First-principles data

At the r²SCAN level, HfNiZn11 [C2/m, no. 12] shows a bulk modulus B_0 of 115 GPa.
At the PBEsol level, N5Zr6 [C2/m, no. 12] shows a bulk modulus B_0 of 230 GPa.
According to r2SCAN+rVV10, BiSc4Te3 [P-6m2] has a bulk modulus B_0 of 68 GPa.
According to BLYP, FeGeH6O6 [P1, no. 1] has a bulk modulus B_0 of 67 GPa. In the lab, FeGeH6O6 (tetragonal stottite, P42/n) shows a bulk modulus of 78.4 GPa (single crystal, 300 K, high-pressure single-crystal X-ray diffraction).
At the r2SCAN+U+rVV10 level, nickel orthotitanate [Fd-3m, no. 227] shows a bulk modulus B_0 of 201 GPa.
At the PBEsol level, Hf3SnZn2 [P4/mmm, no. 123] shows a bulk modulus B_0 of 115 GPa.
At the r²SCAN level, O8RhRuSr2 [P1, no. 1] shows a bulk modulus B_0 of 62 GPa.
According to r²SCAN, FeSn4Y2 [Amm2, no. 38] has a bulk modulus B_0 of 67 GPa.
According to r2SCAN+rVV10, silicon monoselenide [Pnma, no. 62] has a bulk modulus B_0 of 30 GPa.
At the r²SCAN level, AgOPTh [P4/nmm, no. 129] shows a bulk modulus B_0 of 127 GPa.
At the r2SCAN+rVV10 level, BaS2Sr [P4/nmm, no. 129] shows a bulk modulus B_0 of 50 GPa.
According to r²SCAN, Bi6MoO12 [R-3, no. 148] has a bulk modulus B_0 of 69 GPa.
According to r2SCAN+rVV10, As4MnSr4 [P42/nmc, no. 137] has a bulk modulus B_0 of 46 GPa.
According to r²SCAN, InNi2Y2 [P4/mbm, no. 127] has a bulk modulus B_0 of 87 GPa.
At the r²SCAN level, B2Nb3Ru5 [P4/mbm, no. 127] shows a bulk modulus B_0 of 288 GPa.
At the r²SCAN level, Hf2N2Rh [I4/mmm, no. 139] shows a bulk modulus B_0 of 269 GPa.
At the r²SCAN level, LaPdTl [P-62m, no. 189] shows a bulk modulus B_0 of 79 GPa.
According to r²SCAN, Sc2ZrRu3Ge3 [Amm2] has a bulk modulus B_0 of 169 GPa.
At the r2SCAN+U level, BaFe6O10 [F23, no. 196] shows a bulk modulus B_0 of 70 GPa.
According to PBEsol, InPtRhZn [Pmmm, no. 47] has a bulk modulus B_0 of 185 GPa.
According to r²SCAN, B6C3Nb7 [Cmmm, no. 65] has a bulk modulus B_0 of 296 GPa.
At the PBEsol level, BaBr6Cs2Mn [P-3m1, no. 164] shows a bulk modulus B_0 of 9 GPa.
According to r²SCAN, AlSc2Zn5 [Amm2, no. 38] has a bulk modulus B_0 of 86 GPa.
At the r2SCAN+U level, Fe2IrO6 [P42/mnm, no. 136] shows a bulk modulus B_0 of 199 GPa.